First-principles data

- cesium hexafluorophosphate (CsPF6) (F-43m, cubic): a learned potential, harmonic, on a structure that the potential relaxed and DFT didn't upper-to-lower edge frequency ratio of the lowest phonon band gap (machine-learning potential, 1 if no gap) 3.2, zero-point energy from a machine-learned potential 70.9 meV atom⁻¹, MLIP vibrational entropy S_vib at 298 K 219.2 J/(mol K)
- In2Ga3As3S3 (Pmm2, orthorhombic): r²SCAN+rVV10 vibrational entropy at 50 K 52 J/(mol K), vibrational entropy at 100 K 133 J/(mol K), vibrational entropy at 200 K 270 J/(mol K), vibrational entropy at 298 K 366 J/(mol K), vibrational entropy at 600 K 550 J/(mol K), vibrational entropy at 1000 K 689 J/(mol K)
- Y2MgPt4Si3 (yttrium magnesium platinum silicide) (P-4m2, tetragonal): r2SCAN energy above the ground-state hull 31 meV atom⁻¹, crystal binding energy relative to isolated atoms 5.79 eV atom⁻¹, DOS at EF 0.43 per eV per atom, unrenormalised electronic heat capacity coefficient 10.2 mJ/(mol K²), density 10.01 g/cm3, energy of formation including the spin-orbit interaction -1.110 eV atom⁻¹
- MoInO2 (R-3m): PBEsol+DMFT Sommerfeld coefficient γ 4.904 mJ/(mol K²)
- RbMnZrSe3 (rubidium manganese zirconium selenide) (Cmcm, orthorhombic): r²SCAN+rVV10 energy above the ground-state hull 14 meV atom⁻¹, crystal binding energy relative to isolated atoms 4.46 eV atom⁻¹, DOS at EF 0.28 per eV per atom, unrenormalised electronic heat capacity coefficient 3.96 mJ/(mol K²), density 5.00 g/cm3
- Rh-Ir-Zn compound Rh2IrZn5 (I4/mmm, tetragonal): r2SCAN energy above the ground-state hull 16 meV atom⁻¹, crystal binding energy relative to isolated atoms 3.55 eV atom⁻¹, DOS at EF 0.30 per eV per atom, unrenormalised electronic heat capacity coefficient 5.60 mJ/(mol K²), density 11.23 g/cm3, energy of formation including the spin-orbit interaction -0.368 eV atom⁻¹
- SrPd3Si2 (P6/mmm): r2SCAN energy above the ground-state hull 55 meV atom⁻¹, crystal binding energy relative to isolated atoms 4.63 eV atom⁻¹, DOS at EF 0.50 per eV per atom, unrenormalised electronic heat capacity coefficient 7.02 mJ/(mol K²), density 7.21 g/cm3
- Mn3Cu4Ge2 (manganese copper germanide) (P-62m, hexagonal): r2SCAN crystal binding energy relative to isolated atoms 3.73 eV atom⁻¹, DOS at EF 0.24 per eV per atom, unrenormalised electronic heat capacity coefficient 5.13 mJ/(mol K²), density 7.84 g/cm3
- Ca-Cu-Zn compound Ca2CuZn3 (Fmmm, orthorhombic): r2SCAN energy above the ground-state hull 39 meV atom⁻¹, crystal binding energy relative to isolated atoms 2.31 eV atom⁻¹, DOS at EF 0.52 per eV per atom, unrenormalised electronic heat capacity coefficient 7.32 mJ/(mol K²), density 4.45 g/cm3
- Zr2IrGe2 (zirconium iridium germanide) (P4/mbm, tetragonal): r2SCAN energy above the ground-state hull 42 meV atom⁻¹, crystal binding energy relative to isolated atoms 6.14 eV atom⁻¹, DOS at EF 0.60 per eV per atom, unrenormalised electronic heat capacity coefficient 7.10 mJ/(mol K²), density 9.86 g/cm3, energy of formation including the spin-orbit interaction -0.883 eV atom⁻¹
- La-Ir-Al compound LaIrAl (Pnma, orthorhombic): r2SCAN energy above the ground-state hull 15 meV atom⁻¹, crystal binding energy relative to isolated atoms 5.76 eV atom⁻¹, DOS at EF 0.57 per eV per atom, unrenormalised electronic heat capacity coefficient 4.05 mJ/(mol K²), density 9.46 g/cm3, energy of formation including the spin-orbit interaction -0.862 eV atom⁻¹
- Pd2PtTe6 (palladium platinum telluride) (R-3, rhombohedral): PET-OMAD-S (machine-learned potential) linear CTE α_avg (300 K) 13.45 ppm/°C, overall Grueneisen parameter (T = 300 K) 1.794, heat capacity at constant pressure (300 K) 222.66 J/(mol K), 298.15 K entropy 374.67 J/(mol K)
- ZrTiAs2 (zirconium titanium arsenide) (P63mc, hexagonal): PBEsol+DMFT at 600 K with a fixed double counting share of the density of states projected onto magnetic ions at the poorer gap edge in dynamical mean-field theory (0 if there is no gap or a wide band sets it) 0.00 %, electronic heat capacity coefficient by DMFT 4.4 mJ/(mol K²)
- Ca-Ag-Sn compound Ca2Ag3Sn2 (C2/m, monoclinic): r2SCAN energy above the ground-state hull 84 meV atom⁻¹, crystal binding energy relative to isolated atoms 3.16 eV atom⁻¹, DOS at EF 0.25 per eV per atom, unrenormalised electronic heat capacity coefficient 4.06 mJ/(mol K²), density 6.34 g/cm3, energy of formation including the spin-orbit interaction -0.401 eV atom⁻¹
- Sr2Al2Br (R-3m): r²SCAN+rVV10 energy above the ground-state hull 0.0 meV atom⁻¹, crystal binding energy relative to isolated atoms 3.52 eV atom⁻¹, DOS at EF 0.34 per eV per atom, unrenormalised electronic heat capacity coefficient 4.05 mJ/(mol K²), density 3.44 g/cm3
- Ti-Ta-Al compound Ti4TaAl5 (P4/mmm, tetragonal): r2SCAN energy above the ground-state hull 16 meV atom⁻¹, crystal binding energy relative to isolated atoms 4.88 eV atom⁻¹, DOS at EF 0.70 per eV per atom, unrenormalised electronic heat capacity coefficient 16.5 mJ/(mol K²), density 5.21 g/cm3, energy of formation including the spin-orbit interaction -0.411 eV atom⁻¹
- Zr2SbS (R3m): r2SCAN energy above the ground-state hull 114 meV atom⁻¹, crystal binding energy relative to isolated atoms 5.44 eV atom⁻¹, DOS at EF 0.59 per eV per atom, unrenormalised electronic heat capacity coefficient 5.56 mJ/(mol K²), density 6.68 g/cm3, energy of formation including the spin-orbit interaction -1.224 eV atom⁻¹
- rock-salt silver bromide (AgBr): LDA linear CTE α_avg (300 K) 22.59 ppm/°C, overall Grueneisen parameter (T = 300 K) 2.307, heat capacity at constant pressure (300 K) 51.38 J/(mol K), 298.15 K entropy 99.10 J/(mol K) [experimental value: linear thermal expansion coefficient 35 10⁻⁶/K (NaCl type), Grüneisen parameter 2.28 (derived from expansion, compressibility and heat capacity), heat capacity 52.4 J/(mol K) (298 K), standard entropy 107.1 J/(mol K) (298.15 K, evaluated compilation)]
- calcite-type aluminum orthoborate (AlBO3): r²SCAN, harmonic ratio of the frequencies just above and just below the lowest phonon gap in r2SCAN (1 for a gapless spectrum) 1.03, r2SCAN-calculated energy of zero-point motion 114.5 meV atom⁻¹, vibrational contribution to the entropy at 298 K using the r²SCAN functional 45.5 J/(mol K)
- InAlS3 (indium aluminum sulfide) (Cmc21, orthorhombic): r²SCAN+rVV10 heat capacity at constant volume (50 K) 26.0 J/(mol K), heat capacity at constant volume (100 K) 59.0 J/(mol K), heat capacity at constant volume (200 K) 95.5 J/(mol K), heat capacity at constant volume (298 K) 109.5 J/(mol K), heat capacity at constant volume (600 K) 120.5 J/(mol K), heat capacity at constant volume (1000 K) 123.0 J/(mol K)
- V2GaC (vanadium gallium carbide) (P63/mmc, hexagonal): r2SCAN heat capacity at constant volume (50 K) 10.0 J/(mol K), heat capacity at constant volume (100 K) 34.0 J/(mol K), heat capacity at constant volume (200 K) 63.6 J/(mol K), heat capacity at constant volume (298 K) 77.6 J/(mol K), heat capacity at constant volume (600 K) 92.8 J/(mol K), heat capacity at constant volume (1000 K) 97.2 J/(mol K)
- Y-Cu-Al compound YCu8Al4 (I4/mmm, tetragonal): r2SCAN energy above the ground-state hull 72 meV atom⁻¹, crystal binding energy relative to isolated atoms 4.07 eV atom⁻¹, DOS at EF 0.36 per eV per atom, unrenormalised electronic heat capacity coefficient 11.0 mJ/(mol K²), density 6.47 g/cm3
- Sc-Ru-Al compound Sc2RuAl3 (P63/mmc, hexagonal): r2SCAN vibrational entropy at 50 K 7.8 J/(mol K), vibrational entropy at 100 K 39.6 J/(mol K), vibrational entropy at 200 K 106.8 J/(mol K), vibrational entropy at 298 K 157.2 J/(mol K), vibrational entropy at 600 K 256.2 J/(mol K), vibrational entropy at 1000 K 331.2 J/(mol K)
- La6Sb3Se2S (C2/m): r²SCAN+rVV10 energy above the ground-state hull 21 meV atom⁻¹, crystal binding energy relative to isolated atoms 5.44 eV atom⁻¹, DOS at EF 0.43 per eV per atom, unrenormalised electronic heat capacity coefficient 12.2 mJ/(mol K²), density 6.22 g/cm3, energy of formation including the spin-orbit interaction -1.919 eV atom⁻¹
- yttrium monosilicide (YSi) (Pnma, orthorhombic): r²SCAN, harmonic, at constant volume constant-volume heat capacity at 298 K (r2SCAN, harmonic approximation) 45.4 J/(mol K)
- Co-Ni-Cu compound Co2Ni3Cu (P-3m1, trigonal), (0001) face, 6.1 Å film: PBEsol+DMFT Sommerfeld coefficient γ 157.26 mJ/(mol K²)
- La-Fe-Ag compound La5FeAg2 (Pbam, orthorhombic), (010) face, 6.1 Å film: PBEsol+DMFT Sommerfeld coefficient γ 34.560 mJ/(mol K²)
- Pt3In2As (Cmcm): r2SCAN energy above the ground-state hull 44 meV atom⁻¹, crystal binding energy relative to isolated atoms 4.67 eV atom⁻¹, DOS at EF 0.34 per eV per atom, unrenormalised electronic heat capacity coefficient 4.86 mJ/(mol K²), density 12.87 g/cm3, energy of formation including the spin-orbit interaction -0.522 eV atom⁻¹
- Sr2Bi2O2Te3 (C2/m, monoclinic): r²SCAN+rVV10 vibrational entropy at 50 K 67.5 J/(mol K), vibrational entropy at 100 K 159.3 J/(mol K), vibrational entropy at 200 K 283.5 J/(mol K), vibrational entropy at 298 K 364.5 J/(mol K), vibrational entropy at 600 K 515.7 J/(mol K), vibrational entropy at 1000 K 629.1 J/(mol K)
- Hf2ZrGe (hafnium zirconium germanide) (Cmcm, orthorhombic): r2SCAN energy above the ground-state hull 54 meV atom⁻¹, crystal binding energy relative to isolated atoms 6.09 eV atom⁻¹, DOS at EF 0.69 per eV per atom, unrenormalised electronic heat capacity coefficient 6.48 mJ/(mol K²), density 10.44 g/cm3, energy of formation including the spin-orbit interaction -0.520 eV atom⁻¹
- Y-Rh-Ir compound Y4Rh2Ir (R-3m, rhombohedral): r2SCAN energy above the ground-state hull 44 meV atom⁻¹, crystal binding energy relative to isolated atoms 5.72 eV atom⁻¹, DOS at EF 0.50 per eV per atom, unrenormalised electronic heat capacity coefficient 8.26 mJ/(mol K²), density 7.93 g/cm3, energy of formation including the spin-orbit interaction -0.779 eV atom⁻¹
- Sc2SnGe (P21/m): r2SCAN energy above the ground-state hull 40 meV atom⁻¹, crystal binding energy relative to isolated atoms 4.55 eV atom⁻¹, DOS at EF 0.48 per eV per atom, unrenormalised electronic heat capacity coefficient 4.52 mJ/(mol K²), density 5.45 g/cm3, energy of formation including the spin-orbit interaction -0.755 eV atom⁻¹